DFT results

## monoclinic WRb2S4 (C2/m)
r²SCAN+rVV10 results
atomic volume: 30.2 Å³/atom
observed: WRb2S4 (Pnma): volume = 29.87 Å³/atom (diffraction)

## monoclinic SnY2Te4 (C2/m)
PET-MAD-S 1.6 (machine-learned potential) results
atomic volume: 35.8 Å³/atom

## Ir2SnGe (P-6m2), 3 + 3 superlattice
r²SCAN results
atomic volume: 17.9 Å³/atom

## tetragonal Zn3Ba (P4/mmm)
MS-PBEl results
atomic volume: 23.0 Å³/atom

## tetragonal ReRb3O5 (P-42_1m)
r²SCAN0 results
atomic volume: 19.0 Å³/atom

## orthorhombic In4P2BiSb (Pmm2), -1% uniaxial strain along [100]
PBEsol+D3(BJ) results
atomic volume: 29.9 Å³/atom

## hexagonal Fe3ReY2 (P6_3/mmc)
r²SCAN results
atomic volume: 17.3 Å³/atom

## orthorhombic GaScCa2Se5 (Cmc2_1)
r²SCAN results
atomic volume: 24.2 Å³/atom

## tetragonal TaSiAs (P4/nmm)
r²SCAN results
atomic volume: 16.1 Å³/atom
observed: volume = 16.03 Å³/atom (diffraction)

## rhombohedral GaNiRu2Zr4 (R-3m), +1.6% uniaxial strain along [0001]
GGA-PBEsol results
atomic volume: 17.1 Å³/atom

## orthorhombic CsPN2 (Cmce)
rev-vdW-DF2 results
atomic volume: 17.4 Å³/atom

## Ag2CdGeSe2Te2 (C2)
r²SCAN+SOC results
atomic volume: 29.2 Å³/atom